DFT results

Calculations on GePt3 [Cmcm] with r2SCAN yield a DOS(EF) of 0.43 per eV per atom. Calculations on AgBi2Pd8 [C2/m] with r2SCAN yield an interband part of Im ε(ω) at a photon energy of 3 eV of 11 and an interband part of Im ε(ω) at a photon energy of 5 eV of 6.1. Calculations on CuLiS4Sc2 [I-42m] (at the lattice parameters of LiCuSc2Se4) with HSE12 yield a calculated minimum direct band gap of 3.233 eV. With r2SCAN+rVV10, we obtain for GeSTe2Y4 [P2/m] an incompressibility of 74 GPa. Calculations on Te2V [P-6m2] with r2SCAN+rVV10 yield a size of the spin moment per vanadium atom with spin-orbit interaction included of 1.27 μ_B. Calculations on Al4RhSc5 [P4/mmm] with r2SCAN yield a nearest-neighbour bond length d(Sc–Rh) of 2.80 Å and a nearest-neighbour bond length d(Sc–Al) of 2.91 Å. With r2SCAN, we obtain for AuRh2Si4 [R-3m] an avg. Bader charge (Rh) of -1.25 e, an avg. Bader charge (Au) of -0.58 e and an avg. Bader charge (Si) of 0.77 e. With r2SCAN, against HSE06's band edges, we obtain for interstitial Cu in rankinite (Ca3O7Si2) a position of the defect's donor level below E_CBM of 1.75 eV, an acceptor level position above Ev of 4.74 eV and a distance of the deepest charge transition level from the closer band edge of 1.75 eV. Calculations on YInTe2 [R-3m] with r2SCAN+rVV10 yield a thermal-conductivity-weighted median phonon mean free path at 300 K from r2SCAN BTE calculations of 12.4 nm and a 4-phonon to total scattering rate ratio for heat-carrying modes (phonon BTE, r2SCAN, 300 K) of 20.4 %. With PBE0, we obtain for Sc on Hf's site next to Ta on Hf's site in HfZrO4 [Pc] (an ordered alloy) (remark: some electrons of Sc_Hf–Ta_Hf(-5) may be the host's own; some electrons of Ta_Hf(-4) may be the host's own) a binding energy Eb (isolated defects minus complex) for (Sc_Hf-Ta_Hf)⁻⁵ from Sc_Hf⁻¹ + Ta_Hf⁻⁴ of -0.39 eV. Calculations on orthorhombic CuGeO3 [Pmma] with rVV10 (remark: not the ground state) yield an atomic volume of 12.3 Å³/atom. Measurements on CuGeO3 (Pmma) find a volume of 11.95 Å³/atom (diffraction). With r2SCAN with HSE06 band edges, we obtain for the Ge vacancy in chalcopyrite CdGeP2 [I-42d] (remark: further charges may be stable) a (+2/0) level relative to the valence band maximum of 0.31 eV, a (+2/0) level's depth below the conduction band minimum of 1.36 eV, a (0/−1) level relative to the valence band maximum of 1.43 eV, a (0/−1) level's depth below the conduction band minimum of 0.23 eV, a (−1/−2) level relative to the valence band maximum of 1.52 eV and a (−1/−2) level's depth below the conduction band minimum of 0.14 eV.